Q: What does PBEsol give for neutral Mo_W (site 3 of 3) in Mo1 Nb1 W6 [P4/mmm, No. 123] (32-atom cell, from the pure elements)?
A: The energy of formation is -0.03 eV.

Task: estimate the HSE06 result for Cl_S in Er3 Nd1 S6 [P21/m, No. 11] (site 2e at 0.48 0.25 0.11) (remark: further charges may be stable; 4f levels left out).
Answer: (+/0) defect level above the top of the valence band 1.76 eV and (+/0) defect level below the bottom of the conduction band 0.04 eV

Task: estimate the B3LYP result for Al3 B2 Li5 Te10 [I-4, No. 82].
Answer: D_calc 4.13 g/cc

Task: estimate the HSE06 result for the (Ti_Mg–F_O) defect complex in B1 magnesia.
Answer: association energy (positive if bound) for Fermi level at the valence band maximum -1.21 eV, association energy (positive if bound) for Fermi level in the middle of the gap -0.69 eV, association energy (positive if bound) for Fermi level at the conduction band minimum 0.32 eV and association energy (positive if bound) for neutral defects 0.32 eV

Task: estimate the r²SCAN result for Mg2Co5AlB2 [P4/mbm].
Answer: ε″ (interband, 0.5 eV) 61, ε″ (interband, 0.75 eV) 24, ε″ (interband, 1 eV) 23, ε″ (interband, 1.25 eV) 20, ε″ (interband, 1.5 eV) 20 and ε″ (interband, 2 eV) 15

Q: What does optB86b-vdW give for SrZn5 [P6/mmm]?
A: The mean density of states in a window of roughly ±0.2 eV centred on EF is 0.406 states/eV per atom.

Q: What does r²SCAN give for ruthenium aluminide [P4/mmm, No. 123]?
A: The D_calc is 8.011 g/cc, the mean nearest-neighbour distance is 2.583 angstrom, the cell length a is 2.980 angstrom, the c lattice constant is 2.989 angstrom and the average Ru-site bond length (12 nearest neighbors) is 2.716 angstrom.
Experimentally, RuAl (CsCl type (B2), Pm-3m) has a density of 7.87 g/cm³ (theoretical density).

Task: estimate the PBEsol result for LiZrIrSn [F-43m].
Answer: lowest optical phonon frequency at Γ (imaginary shown as negative) 155.6 cm^-1, average electronic part of the relative permittivity 16.94, orientationally averaged refractive index in the long-wavelength limit 4.116 and double refraction (ne − no) 0.000

Task: estimate the r2SCAN with spin–orbit coupling result for free holes in Cl3 Hg1 Tl1 [Pnma, No. 62].
Answer: Seebeck coefficient α for a doping density of 1e+18/cm³ at 600 K 699 μV/K, Seebeck coefficient α for a doping density of 1e+19/cm³ at 600 K 501 μV/K, Seebeck coefficient α for a doping density of 1e+20/cm³ at 600 K 304 μV/K and Seebeck coefficient α for a doping density of 1e+21/cm³ at 600 K 119 μV/K

Task: estimate the r²SCAN result for TiMoC2 [R3m].
Answer: ε″ (interband, 3 eV) 25 and ε″ (interband, 5 eV) 12

Q: What does r2SCAN-L give for Ge2 Mg2 Rh3 [R-3m, No. 166]?
A: The mean density of states in a window of roughly ±0.4 eV centred on EF is 0.412 states/eV per atom.

Q: What does r2SCAN with HSE06 band edges give for H_i in Mg1 S4 Zn3 [I-42m, No. 121] (in the growth that favours it most)?
A: The E_form at the VBM (q = +1) is 0.16 eV, the E_form at the VBM (q = 0) is 2.97 eV and the E_form at the VBM (q = -1) is 4.67 eV.

Q: What does HSE06 give for O1 Se1 Y1 [Cmce, No. 64]?
A: The calculated lowest direct bandgap is 2.249 eV, the mh* (harmonic average over directions) is 0.376 m0, the GH is 49.26 GPa, the Hill-averaged Young's modulus is 127.2 GPa, the Hill-averaged Poisson ratio is 0.291 and the longitudinal wave velocity of the polycrystalline aggregate is 5.424 km/s.

Task: estimate the r²SCAN result for the (331) surface of Heusler LiPd2Ge [Fm-3m].
Answer: work function 3.87 eV

Q: What does r²SCAN give for Ga1 In1 Pt1 [F-43m, No. 216]?
A: The net spin moment is 0.00 μB per atom.

Task: estimate the r2SCAN+rVV10 with HSE06 band edges result for R-3m BaTiF6(01-12) on R-3c Al2O3(01-12), fit 2.
Answer: valence band offset Ev(BaTiF6) − Ev(Al2O3) -2.87 eV and conduction band offset Ec(BaTiF6) − Ec(Al2O3) -4.43 eV

Q: What does r2SCAN+U give for Ac6 O12 Pu1 [R-3, No. 148]?
A: The Ac 6d PDOS per atom integrated over occupied states is 1.1, the DOS-weighted average of E − E_VBM over occupied Ac 6d states is -2.01 eV, the Ac 5f PDOS per atom integrated over occupied states is 0.4, the DOS-weighted average of E − E_VBM over occupied Ac 5f states is -1.38 eV, the Pu 6d PDOS per atom integrated over occupied states is 1.6 and the DOS-weighted average of E − E_VBM over occupied Pu 6d states is -3.24 eV.

Q: What does PBEsol give for HfTaNb2O8 [C2/m]?
A: The mean density of states in a window of roughly ±0.4 eV centred on EF is 0.505 states/eV per atom.

Q: What does r2SCAN+rVV10 give for C7H6N2O8 [C2, No. 5]?
A: The shear modulus μ is 7.6 GPa, the elastic modulus is 20.2 GPa, the Poisson's ratio σ is 0.32, the D_calc is 1.88 g/cc, the bulk modulus is 17.9 GPa and the universal elastic anisotropy index is 3.2.

Task: estimate the r2SCAN+rVV10 result for the monoclinic Ni3Sn4(100)/TiO2(112) (I41/amd) interface.
Answer: shortest nearest-neighbour distance across the interface 1.83 angstrom

Task: estimate the r²SCAN result for Ag7 Ca2 [Cmcm, No. 63].
Answer: σ_abs/V for a small spherical nanoparticle in water at λ = 400–700 nm 44 μm²/μm³ and σ_abs/V for a small spherical nanoparticle in water at λ = 700–1350 nm 2.5 μm²/μm³

Q: What does HSE06 give for the (P_Te–As_Te) defect complex in zinc blende cadmium telluride [F-43m, No. 216] (remark: the host may rearrange around As_Te(+1); the host may rearrange around P_Te(+1))?
A: The association energy (positive if bound) for Fermi level at the valence band maximum is 0.88 eV.

Q: What does r2SCAN+rVV10 give for NaAc2US6 [R3]?
A: The mean Na Bader volume is 8.6 Å³, the mean Ac Bader volume is 26.5 Å³, the mean U Bader volume is 18.0 Å³ and the mean S Bader volume is 31.8 Å³.

Task: estimate the r²SCAN result for Ge1 In1 Sr1 [P63/mmc, No. 194].
Answer: bulk resistivity times mean free path along the axis where the product is largest 75.0 ×10⁻¹⁶ Ω m²

Task: estimate the r2SCAN+rVV10 result for the fcc Pb(111)/cubic K2PtCl6(111) interface (remark: this method failed a lab check: work of separation).
Answer: work of interfacial separation 0.439 J/m^2

Q: What does r2SCAN+U+rVV10 give for Cl6 Fe1 K3 Na1 [C2/m, No. 12]?
A: The Curie-Weiss temperature θCW is -6.2 K.

Task: estimate the r²SCAN result for As2 B5 N1 Sb2 [R3m, No. 160].
Answer: D_calc 5.433 g/cc, mean nearest-neighbour distance 1.970 angstrom, cell length a 3.434 angstrom, c lattice constant 41.43 angstrom and mean radius of the first coordination shell around the boron site 2.081 angstrom

Task: estimate the r2SCAN+U result for In1 Mo2 O8 V1 [P-3m1, No. 164].
Answer: largest spin magnetic moment in an atom-centered sphere 1.47 μB

Q: What does r²SCAN give for Al1 Hf1 Ni1 [P-62m, No. 189]?
A: The lightness (L*) is 80, the CIELAB a* (+ red, − green) is -1, the b* is 2 and the C* value in CIELAB color space is 2.

Task: estimate the r²SCAN result for lithium hexahydroxostannate [P21/c, No. 14].
Answer: highest infrared-active longitudinal optical mode frequency 3633 cm^-1

Task: estimate the HSE06 result for potassium metathioborate [R-3c, No. 167].
Answer: cell length a 15.70 angstrom, c lattice constant 8.642 angstrom, D_calc 1.848 g/cc, mean nearest-neighbour distance 2.152 angstrom and shortest interatomic distance 1.766 angstrom
Experimentally, it has a = 15.52, c = 8.424 Å.

Task: estimate the r²SCAN result for La1 O12 P2 S1 Ta1 [Cc, No. 9].
Answer: m*_DOS (electrons) 6.2 m0, NC (300 K) 3.9e+20 per cm³, CB1–CB2 separation 0.10 eV, hole effective mass mp* 5.0 m0, density of states effective mass of holes 6.2 m0 and VB effective density of states at 300 K 3.9e+20 per cm³